First-principles data

At the r2SCAN meta-GGA level, ScTi2N2 (Immm, orthorhombic) shows a volume of 12.3 Å^3/atom.
According to r2SCAN+rVV10, Ni2TaSe3 (P21/m) has a volume of 19.2 Å^3/atom.
At the r2SCAN+rVV10 level, RbAu2Br6Cl (Cc, monoclinic) (nonmagnetic calculation) shows a volume of 31.1 Å^3/atom.
At the r2SCAN meta-GGA level, Cu8Zn15Te6 (P-4m2, tetragonal) shows a volume of 19.1 Å^3/atom.
At the r2SCAN meta-GGA level, Na2AuAs (P4_1, tetragonal) shows a volume of 23.2 Å^3/atom.
According to r2SCAN meta-GGA, CsLaHg4 (P6/mmm, hexagonal) has a volume of 33.4 Å^3/atom.
According to GGA-PBE, Fe3NiN (Pm-3m) has a volume of 10.7 Å^3/atom.
In experiments on unstrained Cu (Fm-3m), the volume is 11.81 Å³/atom (diffraction). According to GGA-PBEsol, fcc Cu (under biaxial strain of -0.8% in the (001) plane) has a volume of 11.3 Å^3/atom.
At the SevenNet-0 (machine-learned potential) level, GaAlN2 (P3m1) shows a volume of 11.2 Å^3/atom.
At the GGA-PBEsol level, La7RuPt2 (Cmc2_1, orthorhombic) shows a volume of 28.4 Å^3/atom.
According to r2SCAN+U, KMnCl3 (P4/mbm, tetragonal) has a volume of 25.1 Å^3/atom.
At the GGA-PBEsol level, zinc-blende BeSe shows a volume of 16.9 Å^3/atom.